We ran PBE on Zr₂NbCuZn₂ [P4/mmm] and found that its formation energy from the elements is -0.13 eV atom⁻¹.
We ran PBEsol on Ta [Im3̄m] and found that its mean atomic volume is 17.6 Å³/atom. In experiments on Ta (Im-3m), the volume is 18.01 Å³/atom (diffraction).
We ran r²SCAN on LiCaVO4 [Cmcm] and found that its net magnetic moment μ is 0.00 μ_B/atom.
We ran r²SCAN+rVV10 on Ga₃Te₄I₂Br₉ [P1] and found that its volumetric mass density is 4.16 g cm⁻³ and its cohesive energy E_c is 2.56 eV atom⁻¹.
We ran r²SCAN, with faces that a learned potential relaxed and DFT didn't on SrGaGeH [P3m1] (face: (0 0 1)) and found that its formation energy of a 5 nm nanoparticle from MLIP-relaxed slabs (no DFT relaxation) is -0.443 eV atom⁻¹.
We ran PBEsol on GaN(101̄0) + 4 Mg − 3 Ga (structure 991544) and found that its energy relative to the starting structure is 0.02 eV.
When Tc₄O₁₁F₆ [P1̄] is calculated with HSE06, the theoretical energy band gap is 3.13 eV.
When WMoIrCu [Pmm2] is calculated with PBEsol, the lattice parameter a is 2.712 angstrom, the cell parameter along the b axis is 4.355 angstrom, the c is 4.772 angstrom, the volumetric mass density is 15.78 g cm⁻³ and the avg. NN distance r_NN is 2.679 angstrom.